First-principles data

With r2SCAN meta-GGA, we obtain for a Sc/Si(110) Schottky contact an interface energy E_int of -2.18 J m-2. Calculations on a neutral Al-on-Sc antisite in ScTiAl6 (space group P4/mmm) (32-atom cell, from the pure elements) with PET-OMat-S (machine-learned potential) yield an E_f of 2.33 eV. With HSE06 with spin–orbit coupling, we obtain for holes in the valence band of BaCa2(CO3)2F2 (space group Cmcm) a 300 K Seebeck coefficient when doped to 1e+18 carriers per cubic centimeter of 718 uV/K, a 300 K Seebeck coefficient when doped to 1e+19 carriers per cubic centimeter of 520 uV/K, a 300 K Seebeck coefficient when doped to 1e+20 carriers per cubic centimeter of 324 uV/K and a 300 K Seebeck coefficient when doped to 1e+21 carriers per cubic centimeter of 141 uV/K. With r2SCAN meta-GGA, we obtain for Nb2VFe3 (space group P63/mmc) a total magnetic moment per atom of 0.00 μ_B/atom. Calculations on BaPdF6 (space group R-3m) with r2SCAN meta-GGA yield an average volume per atom of 14.5 Å³ per atom. Calculations on Sc2MgIr4In (space group P4/mmm) with PBEsol with spin–orbit coupling yield a ħω_ph at 50% of cumulative ρ(77 K) of 12 meV. With r2SCAN meta-GGA, we obtain for YRuGa4 (space group Pmma) a bare Drude plasma energy of 3.78 eV, a lowest principal unscreened plasma frequency of 3.43 eV, an energy of the lowest plasmon mode of 14.72 eV, a solar absorptance of an opaque sample of 46 %, a fraction of daylight transmitted by a 10-nm-thick film of 20 % and a hyperbolic bandwidth of 0.00 eV. With r2SCAN meta-GGA, we obtain for Pt2RhSn (space group P4/mmm) a calculated bandgap energy of 0.00 eV. With OFR2, we obtain for B2 FeCo an average volume per atom of 11.1 Å³ per atom. In experiments on it, the volume is 11.66 Å³/atom (diffraction). Calculations on a (001)-oriented surface of NbVO5 (space group P4/nmm) (outermost layer O, subsurface Nb and 4 O) with r2SCAN meta-GGA yield a surface formation energy of 0.34 J m-2. Calculations on Hg2ZnSeTe2 (space group Imm2) with r2SCAN meta-GGA yield a calculated bandgap energy of 0.00 eV. Calculations on the (001) surface of ZrGeAs (space group P4/nmm) with r2SCAN meta-GGA yield a work function Φ of 5.09 eV. With r²SCAN+rVV10 with HSE06 band edges, we obtain for Sn replacing Bi in bismuth oxyselenide (Bi2O2Se) (space group C2/c) a charge-state transition level (+/−) referenced to the VBM of 1.17 eV and a charge-state transition level (+/−) under the CBM of 0.45 eV. With MACE-MPA-0 (machine-learned potential), we obtain for Ag6Zn (space group C2/m) a softest optical mode frequency at q = 0 (negative if unstable) of 59.12 cm^-1. Calculations on mobile electrons in MgSc2HfO6 (space group R3) with HSE06 with spin–orbit coupling yield a 300 K Seebeck coefficient when doped to 1e+18 carriers per cubic centimeter of -780 uV/K, a 300 K Seebeck coefficient when doped to 1e+19 carriers per cubic centimeter of -582 uV/K, a 300 K Seebeck coefficient when doped to 1e+20 carriers per cubic centimeter of -385 uV/K and a 300 K Seebeck coefficient when doped to 1e+21 carriers per cubic centimeter of -199 uV/K. With r2SCAN meta-GGA, we obtain for La3NiGeS7 (space group P1) a spacing between the uppermost valence band and the next one of like spin of 0.01 eV. With r²SCAN+rVV10 with HSE06 band edges, we obtain for I4/mmm Pt2Si(100) on Fm-3m Mg2Si(111) (remark: this method failed a lab check: a barrier's change between two metals on one substrate) an n-SBH of 0.09 eV and a p-SBH of 0.45 eV. With DD-PBE0, we obtain for YTlSe2 (space group P63/mmc) (+2% biaxial strain in the (0001) plane, other dimensions held) a calculated lowest direct band-gap energy E_dir of 2.742 eV. With MACE-MPA-0 (machine-learned potential), we obtain for a neutral vacant S site (site 1 of 3) in TaSnS3Se (space group P3m1) (24-atom cell, from the pure elements) (remark: doubtful: it includes the strain energy of another functional's geometry) an E_f of 2.43 eV. Calculations on hexagonal close-packed aluminum (-0.8% uniaxial strain along [0001]) with HSE12s yield a N(E) within ~0.2 eV of E_F of 0.361 states/eV per atom and a ⟨v_F⟩ of 16.66 10⁵ m/s. Calculations on Sn(100) on a Sr-terminated SrZrO3(010) substrate with r²SCAN+rVV10 with HSE06 band edges yield an n-SBH of 1.58 eV. With r²SCAN and HSE06, we obtain for PdZrF6 (space group R-3) an ε_∞ of 2.39, an ionic contribution to the dielectric constant of 3.82, an optical index n of 1.55, an optical anisotropy Δn of 0.030, a sub-bandgap reflectance of 0.046 and an electronic contribution to the polarizability of 9.31 Å³ per formula unit. With r²SCAN with HSE06 band edges, we obtain for Ag vacancy in Ag2GeO3 (space group P212121) (site 4a at 0.02 0.1 0.27, in equilibrium with the phases into which the crystal would decompose) a defect formation energy with E_F halfway between the VBM and CBM of 1.07 eV. With r2SCAN meta-GGA, we obtain for Sr2Re6S11 (space group R-3c) (at 600 K) a grain-interior phonon thermal conductivity parallel to a at 100 nm grain size of 0.64 W/m·K, a lattice thermal conductivity κ_L of an individual 100 nm crystallite along the b axis of 0.64 W/m·K and a phonon thermal conductivity in the c direction inside one 100 nm grain of 1.0 W/m·K. With r2SCAN meta-GGA, we obtain for MgRuPtSn (space group Pmmm) a plasma energy ħω_p of 4.14 eV, a Fermi velocity v_F (rms) of 5.80 ×10⁵ m/s, a figure of merit ρ_0λ of 18.6 ×10⁻¹⁶ Ω m², a minimum unscreened plasma frequency of 3.77 eV, a maximum plasma energy ħω_p of 4.69 eV and a resistivity scaling figure of merit ρλ for the best axis of 15.2 ×10⁻¹⁶ Ω m². Calculations on a (10-11)-oriented surface of SrCo2F6 (space group P-31m) with HSE06, as a correction to r²SCAN+rVV10 (remark: about 0.9 eV more on a face of like energy) yield a surface HSE06 ionization potential of 6.96 eV and an EA (HSE06, most stable surface) of 1.89 eV. With r²SCAN+rVV10, we obtain for I-42m Cu2HgSiTe4(001) on Fm-3m NiO(100) a work per unit area to separate the interface into two free surfaces of 0.794 J m-2, a shortest interatomic distance across the interface of 2.02 Å and an interfacial dipole shift of 0.385 eV. Calculations on BiAl2S4 (space group P4/nnc) with r2SCAN meta-GGA yield a mean phonon frequency ⟨ω⟩ for Bi atoms of 75 cm^-1, a mean phonon frequency ⟨ω⟩ for Al atoms of 327 cm^-1 and a mean phonon frequency ⟨ω⟩ for S atoms of 248 cm^-1. With r2SCAN meta-GGA, we obtain for UCu2Ge2 (space group I4/mmm) an E_form of -0.34 eV/atom. With r²SCAN shifted to the HSE06 gap, we obtain for PbMgNpO6 (space group P-31c) a threshold energy for direct absorption of 1 per micrometer of 3.67 eV, a calculated offset of the absorption onset above the band gap of 1.05 eV, a threshold energy for direct absorption of 10 per micrometer of 3.96 eV, a direct absorption coefficient at 589 nm of 0.00 per μm and an ideal solar cell efficiency for a 0.5 μm thick absorber with direct absorption only of 1.2 %. Calculations on Bi2GeSe4 (space group R3m) with r²SCAN with spin–orbit coupling (remark: The undoped crystal's own electrons and holes change the coefficient by 10 μV/K or more up to 10¹⁹ per cm³ at 300 K, up to 10²⁰ at 600 K and up to 10²⁰ at 900 K, and the second set's often at heavier doping and lower temperature too. Those values, of which some even have their sign reversed, hang on the overlap, and on giving electrons and holes the same relaxation time. r2SCAN can close a real gap. HSE06 gives these bands a gap of 0.03 eV) yield a Seebeck coefficient S of the undoped material at 300 K of 41 uV/K, a Seebeck coefficient S of the undoped material at 600 K of 22 uV/K and a Seebeck coefficient S of the undoped material at 900 K of -7 uV/K. Calculations on CsYCuCl5 (space group C2/c) with r²SCAN+rVV10 shifted to the HSE06 gap yield a long-wavelength refractive index of 1.73, an ε_∞ of 3.01, a real part of the complex refractive index at 589 nm of 1.77, a double refraction at long wavelengths of 0.048, a birefringence value (Δn) at λ = 589 nm of 0.059 and a ν_d of 28.